B11 TiAu, (1 0 0) face, 6.6 Å film / HISS / DOS within ~0.2 eV of E$_{F}$ 0.590 states/eV per atom
RbCaI$_{3}$ (Cmcm) / r2SCAN+rVV10 / computed E$_{gap}$ 3.97 eV
C6Cl4O2 (P21/c) / SevenNet-l3i5+D3(BJ) (machine-learned potential) / mean atomic volume 17.1 Å^3/atom; vs expt.: volume = 16.71 Å³/atom (123 K, diffraction)
TaMo$_{6}$ (Fmmm) / PET-MAD-S 1.6 (machine-learned potential) / formation energy -0.03 eV per atom
Al$_{3}$Cr/SiO$_{2}$ interface / DFT-r2SCAN (remark: a learned potential made the glass) / metal gate effective work function 3.912 eV / vacuum work function of the separated metal slab 4.203 eV / unrelaxed W$_{ad}$ 0.614 J/m^2
Ac (Fm$\bar{3}$m) / DFT-r2SCAN / phonon cutoff frequency 64 cm^-1 / centroid of the phonon DOS 46 cm^-1 / Θ$_{D}$ from the first moment of the phonon DOS 88 K / widest phononic band gap 0 cm^-1 / ZPE 8.5 meV/atom / mass-specific isochoric heat capacity at 298 K 0.109 J g⁻¹ K⁻¹
Ga$_{2}$AlN$_{3}$ (Imm2), nitrogen antisite on the aluminum site (N$_{Al}$), in the growth that favours it most / r2SCAN with HSE06 band edges / formation energy at the VBM for charge state +2 5.97 eV / formation energy at the VBM for charge state +1 6.95 eV / formation energy at the VBM for charge state 0 9.21 eV / formation energy at the VBM for charge state -1 11.57 eV / formation energy at the VBM for charge state -2 15.55 eV
quadruple perovskite SrCu$_{3}$Ru$_{4}$O$_{12}$ / DFT-r2SCAN / magnetization 0.28 T / DOS spin polarization at E$_{F}$ -100 %